Computed values

Ca2 Cu2 Y1 (P4/mbm)
functional: r2SCAN meta-GGA
Ca 3d partial density of states at the Fermi level per eV per Ca atom: 0.35
Y 4d partial density of states at the Fermi level per eV per Y atom: 1.19
Cu 3d partial density of states at the Fermi level per eV per Cu atom: 0.050

YbCd2 (P63/mmc)
functional: r2SCAN meta-GGA
total e–ph coupling constant: 0.20
Σλ_ν/λ for the three lowest phonon branches (ν = 1–3): 13 %
T_c: 0.00 K
superconducting Tc from anisotropic theory: 0.00 K
electronic specific heat coefficient γ including electron-phonon enhancement: 5.3 mJ/(K² mol of formula units)
DOS at E_F summed over both spin channels: 0.63 per eV per atom

Br6 Cs2 Rb1 Sc1 (Pmmn)
functional: r²SCAN+rVV10
Rb NQCC (absolute value): 5.87 MHz
highest nuclear quadrupole resonance frequency of rubidium: 3.37 MHz
EFG tensor eigenvalue V_zz for Sc: -0.067 ×10²¹ V/m²
EFG asymmetry (Sc): 0.97
Sc NQCC (absolute value): 0.357 MHz
highest nuclear quadrupole resonance frequency of scandium: 0.069 MHz

CoCu5 (P4/mmm), on the lattice of CoPt5
functional: r2SCAN meta-GGA
⟨d_NN⟩: 2.733 Å
average of the 12 shortest interatomic distances from the Cu site: 2.746 Å

Cl1 O2 Ra1 Sb1 (Cmcm)
functional: r2SCAN meta-GGA
shortest Sb–O bond length: 2.08 Å
shortest Ra–O bond length: 2.82 Å
shortest Ra–Cl bond length: 3.24 Å

Ca3CoScO6 (R-3c), at 300 K
functional: r²SCAN+U
50% thermal conductivity accumulation frequency at 100 nm grain size: 128 cm⁻¹
90% thermal conductivity accumulation frequency at 100 nm grain size: 348 cm⁻¹

Cl6 H2 Po1 (C2/c)
functional: r²SCAN+rVV10
EFG tensor eigenvalue V_zz for H: 2.40 ×10²¹ V/m²
EFG asymmetry (H): 0.01
H NQCC (absolute value): 0.166 MHz
highest nuclear quadrupole resonance frequency of hydrogen: 0.125 MHz
EFG tensor eigenvalue V_zz for Po: 16.2 ×10²¹ V/m²
EFG asymmetry (Po): 0.67

spinel MnSc2S4, (100) face, half a layer of Mn termination above Sc2S4, from the bulk band edges
functional: HSE06 hybrid DFT
conduction band minimum below the vacuum level: 3.95 eV

TiNi4Rh (F-43m)
functional: r2SCAN meta-GGA
average spin moment per Ti atom including induced moments: 0.41 Bohr magnetons
average spin moment per Ni atom including induced moments: 0.46 Bohr magnetons
average spin moment per Rh atom including induced moments: 0.48 Bohr magnetons

Mg14 Sb1 Sn1 (P-6m2)
functional: r2SCAN meta-GGA
energy width ΔE of the hyperbolic window: 0.00 eV
avg. Im ε_inter for λ from 800 to 2500 nm: 78

Ge2 Se3 Te1 Y6 (C2/m)
functional: r²SCAN+rVV10
total DOS at the Fermi energy calculated with SOC: 0.28 per eV per atom

As1 Mo1 P1 (P2/c)
functional: r2SCAN meta-GGA
V/N: 15.9 Å³/atom

La1 Mg1 Pd1 Si2 (I-4m2)
functional: r2SCAN meta-GGA
mean atoms-in-molecules (AIM) charge on La: 1.48 e
mean atoms-in-molecules (AIM) charge on Mg: 1.58 e
mean atoms-in-molecules (AIM) charge on Pd: -1.01 e
mean atoms-in-molecules (AIM) charge on Si: -1.02 e

Br2 Cl1 Na3 (P-3m1)
functional: PBEsol+SOC
harmonic average of the effective mass of holes over crystal directions: 1.044 m_0
G_H: 13.01 GPa
polycrystalline Young's modulus (Hill): 32.77 GPa
single-crystal elastic constant C11: 39.12 GPa
single-crystal elastic constant C12: 13.28 GPa

Eu1 F6 Ga1 Li1 (P-31c)
functional: r2SCAN meta-GGA
distance to the convex hull: 45 meV atom⁻¹
E_coh per atom: 4.71 eV per atom
mass per unit volume: 4.75 g cm⁻³

Hg4 S3 Se3 Zn2 (P3m1), ε_biax = -1.5% in the (0001) plane
functional: DFT (PBEsol)
lowest Γ-point phonon frequency excluding acoustic modes (imaginary reported as negative): 16.51 cm⁻¹

enargite-type copper selenophosphate, +2% uniaxial strain parallel to [100]
functional: r2SCAN meta-GGA
elastic strain energy: 1.834 meV atom⁻¹
uniaxial stress (tension positive): 1.533 GPa

CrRhSnO6 (P42nm)
functional: r²SCAN+U
EFG tensor eigenvalue V_zz for Cr: -4.37 ×10²¹ V/m²
EFG asymmetry (Cr): 0.45
Cr NQCC (absolute value): 15.9 MHz
highest nuclear quadrupole resonance frequency of chromium: 8.20 MHz
EFG tensor eigenvalue V_zz for Rh: 9.01 ×10²¹ V/m²
EFG asymmetry (Rh): 0.85

F4 Mn1 Sn1 (P-1)
functional: r²SCAN+U
V/N: 14.6 Å³/atom

Mg1 Mn1 O6 Te1 (P312)
functional: r²SCAN+U
average phonon frequency of the Mg atoms: 258 cm⁻¹
average phonon frequency of the Mn atoms: 358 cm⁻¹
average phonon frequency of the Te atoms: 256 cm⁻¹
average phonon frequency of the O atoms: 493 cm⁻¹

Cu6 Ta1 Te8 V1 (P-4m2)
functional: r²SCAN+rVV10
enthalpy of formation: -0.29 eV per atom

Ca3RhC4 (C2/m)
functional: r2SCAN meta-GGA
perceptual lightness L*: 60
a* (CIELAB colour): 6
yellowness (b*): -7
chroma in the CIE L*a*b* colour space: 9

Al4SiO8 (C2/m), N on O's site, site 4i at 0.36 0 0.54, in the growth that favours it most
functional: r²SCAN with HSE06 band edges
energy of formation for net charge +2 with the electron chemical potential at the VBM: 2.38 eV
energy of formation for net charge 0 with the electron chemical potential at the VBM: 3.02 eV
energy of formation for net charge -1 with the electron chemical potential at the VBM: 5.07 eV

La2Ni2Zn (Cmmm)
functional: r2SCAN meta-GGA
La 5d partial density of states at the Fermi level per eV per La atom: 0.90
La 4f partial density of states at the Fermi level per eV per La atom: 0.099
Ni 3d partial density of states at the Fermi level per eV per Ni atom: 0.46
Zn 3d partial density of states at the Fermi level per eV per Zn atom: 0.017

Hf1 O8 Ti2 Zr1 (Cm), ε_biax = -2.4% in the (001) plane
functional: GLLB-SC
m_e*: 1.38 m_0

RbAuCl4 (C2/c)
functional: optB86b-vdW
enthalpy of formation: -1.12 eV per atom
experiment: formation enthalpy = -614 kJ/mol (isoperibol solution calorimetry)

As1 Li4 Sb3 Sr4 (Pm)
functional: r2SCAN meta-GGA
electronic part of the relative permittivity at the r²SCAN level: 8.34

Gd1 K1 Na1 O5 Ta1 (P4/nmm)
functional: HSE06 hybrid DFT
calculated bandgap: 4.86 eV

Sc3SiN2 (P63/mmc)
functional: r2SCAN meta-GGA
modulus of elasticity in shear: 114 GPa
Young's modulus E: 275 GPa

rock salt holmium bismuthide, holes
functional: HSE06 hybrid DFT
300 K Seebeck coefficient when doped to 1e+18 carriers per cubic centimeter: -5 μV/K
300 K Seebeck coefficient when doped to 1e+19 carriers per cubic centimeter: -5 μV/K
300 K Seebeck coefficient when doped to 1e+20 carriers per cubic centimeter: -5 μV/K
300 K Seebeck coefficient when doped to 1e+21 carriers per cubic centimeter: 5 μV/K

Mn6GeSi (P4/mmm)
functional: r2SCAN meta-GGA
magnetic moment per atom: 0.03 μB per atom

La1 Mn2 Sn2 (I4/mmm)
functional: DFT (PBEsol)
remark: not the ground state
enthalpy of formation: -0.20 eV per atom